{"compound": "BaCO₃", "space_group": "R3m, No. 160", "method": "r2SCAN meta-GGA", "mean atomic volume [A^3/atom]": 15, "measured": "BaCO3 (Pnma): volume 15.19 Å³/atom (diffraction)"}
{"compound": "Pb₂GeTeSe₂", "space_group": "P3m1, No. 156", "method": "r²SCAN+rVV10", "E_form [eV/atom]": -0.4}
{"compound": "LiLuO2", "space_group": "I41/amd", "method": "r²SCAN+rVV10", "net spin moment [μB per atom]": 0.0}
{"compound": "Lu₂ZrO₂I₄", "space_group": "P3m1, No. 156", "method": "r2SCAN meta-GGA", "electron band mass [mₑ]": 1.36}
{"compound": "blue gold (AuIn₂)", "method": "r2SCAN meta-GGA", "mean atomic volume [A^3/atom]": 24, "measured": "volume 22.91 Å³/atom (diffraction)"}
{"compound": "HfNCl (0001) surface", "space_group": "R-3m, No. 166", "method": "r²SCAN+rVV10", "surface energy γ [J/m²]": 0.1}
{"compound": "RbPtHg₃", "space_group": "P6₃/mmc, No. 194", "method": "r²SCAN+rVV10", "mass per unit volume [g/cm³]": 11.30, "E_hull (compound itself excluded from the hull) [meV per atom]": 102, "cohesive energy [eV/atom]": 2.02, "N(E_F) [per eV per atom]": 0.36}
{"compound": "LiCuSe", "space_group": "P4/nmm, No. 129", "system": "element: Cu", "method": "r2SCAN meta-GGA", "lowest r2SCAN phonon frequency among zone-center optical and cell-doubling modes [cm^-1]": 36}